Calculations on a lanthanum dopant on a calcium site (La_Ca) in Ca₂SiB₂O₇ (P4̄2₁m) with r²SCAN with HSE06 band edges yield a 0–0 transition energy for hole capture starting from charge state -1 of 5.87 eV, a lattice relaxation energy for hole capture by the -1 charge state of 1.66 eV, a mean phonon energy ħω for hole capture at q = -1 of 78 meV, a S (Huang–Rhys, lower bound) for h⁺ capture at q = -1 of 21.4, a classical hole capture barrier (q = -1) of 2.66 eV and a photoluminescence peak energy for radiative recombination of a valence-band hole with the defect in charge state -1 of 4.21 eV.

Calculations on Na2AgCuF8 (P-1) with r²SCAN yield an average partial charge on sodium by Bader partitioning of 0.91 e, an average partial charge on silver by Bader partitioning of 1.54 e, an average partial charge on copper by Bader partitioning of 1.61 e and an average partial charge on fluorine by Bader partitioning of -0.62 e.

With r²SCAN+U, we obtain for CoMnTeO6 (P42nm) an average phonon frequency of the Co atoms of 239 cm^-1, an average phonon frequency of the Mn atoms of 326 cm^-1, an average phonon frequency of the Te atoms of 247 cm^-1 and an average phonon frequency of the O atoms of 466 cm^-1.

With r²SCAN, we obtain for Y2Mn3Si5 (P4/mnc) a mean atomic volume of 16 A^3/atom.

Calculations on LaRh₂Si₂N (I4/mmm) with r²SCAN yield a lowest ω_opt(Γ) (< 0 if imaginary) of 106.5 cm^-1.

With r²SCAN+rVV10, we obtain for Rb₄GeSe₄ (P4₂/nmc) a convex hull distance ΔE_hull of 19 meV per atom, a cohesive energy of 3.19 eV/atom and a crystal density of 3.78 g/cm3.

Calculations on Sc₂CrInC (P4/mmm) with r²SCAN yield a real part of the relative permittivity at 633 nm of 8.4 and an imaginary dielectric function ε2(633 nm) of 14.

Calculations on Mn3As (Cmcm) with r²SCAN yield a magnetic moment per atom of 0.0 μ_B/atom.

With r²SCANh, we obtain for CaC2-type barium peroxide a mean atomic volume of 16 A^3/atom. Experimentally, BaO2 (I4/mmm) has a volume of 16.33 Å³/atom (diffraction).

Calculations on Rh₂ZnAl (Fm3̄m) with r²SCAN yield a C_abs/V of a small sphere in water (400–700 nm) of 18 μm²/μm³ and a C_abs/V of a small sphere in water (700–1350 nm) of 7.7 μm²/μm³.

Calculations on the (011) face of ZnScRhO₄ (Imma) (terminated by half a layer of Sc, with Zn beneath, from the bulk band edges) with r²SCAN yield a surface IP of 3.2 eV.

Calculations on La₂AsBi (Fd3̄m) with r²SCAN yield a crystal density of 7.043 g/cm3, an avg. NN distance rNN of 3.173 Å and a cell length a of 12.84 Å.

Calculations on honeycomb layered Na₃SbCo₂O₆ with HSE (remark: doubtful: it includes the strain energy of another functional's geometry) yield a formation energy from the elements of -1.6 eV/atom.

With r²SCAN, we obtain for PtAg₅ (Cmmm) a lowest ω_opt(Γ) (< 0 if imaginary) of 92.81 cm^-1.

Calculations on MnSc₂CrO₆ (P2₁/c) with r²SCAN+U yield a logarithmic volume derivative of the magnetic moment of 0.24 and a B of 167 GPa.

Calculations on MnCu₅Au₂ (I4/mmm) with r²SCAN yield a first-neighbor distance r(Cu–Cu) of 2.54 Å, a nearest-neighbour bond length d(Mn–Cu) of 2.54 Å and a nearest-neighbour bond length d(Cu–Au) of 2.66 Å.

With r²SCAN+U, we obtain for Ca₂TiTaO₆ (C2/m) a me* of 0.91 m₀.

With LDA (VWN), we obtain for LaAgPt₂Zn₂ (Cccm) a near-Fermi-level density of states (DOS, window half-width ≈ 0.4 eV) of 0.450 states/eV per atom.

With HSE, we obtain for vacancy-mediated sulfur diffusion on the oxygen sublattice in monoclinic zirconium dioxide (+2 charge state) (remark: this method missed its lab check) a migration energy within the (1 0 0) plane of 2.32 eV.

With r²SCAN, we obtain for amorphous Zr63B20Ti17 (remark: a learned potential made the glass) a mass per unit volume of 6.015 g/cm3, a mean coordination number of 11.81, an average bond length d_avg of 2.966 Å and an energy of formation ΔEf of -0.095 eV/atom.

With MS1, we obtain for TlAlPAs (R3m) a formation energy from the elements of -0.2 eV/atom.

With r²SCAN, we obtain for RbK₂Rh₃F₁₂ (R3̄m) an E(VB) − E(VB−1) of 0.00 eV.

With r²SCAN, we obtain for TiZn3Ga3 (R-3m) a color coordinate L* of 79, a colour parameter a* of -1, a colour coordinate b* of -1 and a C* value in CIELAB color space of 1.

With r²SCAN+rVV10 with HSE06 band edges, we obtain for orthorhombic LiB₃O₅ (100) on rhombohedral RbHoS₂ (101̄4) (remark: 4f levels left out) a hole barrier from LiB₃O₅ into RbHoS₂ of -4.34 eV and an electron barrier from RbHoS₂ into LiB₃O₅ of 0.92 eV.

Calculations on the tin vacancy (V_Sn) in Ba₃SnP₃ (P2₁/c) with r²SCAN+rVV10 with HSE06 band edges (remark: further charges may be stable) yield a 0–0 transition energy for hole capture starting from charge state -3 of 0.72 eV, a lattice relaxation energy for hole capture by the -3 charge state of 0.28 eV, a mean phonon energy ħω for hole capture at q = -3 of 18 meV, a S (Huang–Rhys, lower bound) for h⁺ capture at q = -3 of 15.2, a classical hole capture barrier (q = -3) of 0.17 eV and a photoluminescence peak energy for radiative recombination of a valence-band hole with the defect in charge state -3 of 0.44 eV.

With r²SCAN, we obtain for CaAg₃In₂ (C2/m) a C_abs/V of a small sphere in water (400–700 nm) of 18 μm²/μm³ and a C_abs/V of a small sphere in water (700–1350 nm) of 3.9 μm²/μm³.

With r²SCAN+rVV10, we obtain for GeBrF (P2₁/m) a Br quadrupolar coupling magnitude of 220 MHz, a highest nuclear quadrupole resonance frequency of bromine of 110 MHz, an electric field gradient (EFG) Vzz at fluorine nuclei of 15.9 ×10²¹ V/m² and an EFG asymmetry (F) of 0.02.

Calculations on Ac2AsH2I (P-3m1) with r²SCAN yield a rigidity modulus of 35.5 GPa, a Young's modulus E of 85.8 GPa, a negative ratio of transverse to axial strain of 0.21, a crystal density of 7.35 g/cm3, a B of 48.5 GPa and a universal anisotropy index A^U of 0.17.

Calculations on GaP₃N₆ (P1) with r²SCAN+rVV10 yield a crystal density of 3.83 g/cm3 and a cohesive energy of 4.82 eV/atom.

With r²SCAN+U, we obtain for Fe₂AlO₄ (I4̄m2) (remark: In frozen waves, with the same functional and other k-points, the mode nearest to the one at 555i cm⁻¹ lies at 453i, so that frequency is doubtful; In frozen waves, with the same functional and other k-points, the mode nearest to the one at 71 cm⁻¹ lies at 145, so that frequency is doubtful; In frozen waves, with the same functional and other k-points, the mode nearest to the one at 170 cm⁻¹ lies at 151, so that frequency is doubtful; In frozen waves, with the same functional and other k-points, the mode nearest to the one at 544 cm⁻¹ lies at 515, so that frequency is doubtful) a volumetric elastic modulus of 208 GPa.

With r²SCAN+U and HSE06, we obtain for Na2CrH2F8 (C2/m) a static dielectric constant ε0 of 6.

With HSE06 + spin-orbit coupling, we obtain for the Ga₀.₅₆₂₅In₀.₄₃₇₅P/In₀.₃₁₂₅Ga₀.₆₈₇₅As₀.₆₂₅P₀.₃₇₅ interface, coherently strained to (001)-oriented GaAs an electron barrier from Ga0.5625In0.4375P into In0.3125Ga0.6875As0.625P0.375 of -0.269 eV, a hole barrier from Ga0.5625In0.4375P into In0.3125Ga0.6875As0.625P0.375 of -0.374 eV, a computed band gap Eg of Ga0.5625In0.4375P of 1.955 eV and a computed band gap Eg of In₀.₃₁₂₅Ga₀.₆₈₇₅As₀.₆₂₅P₀.₃₇₅ of 1.312 eV.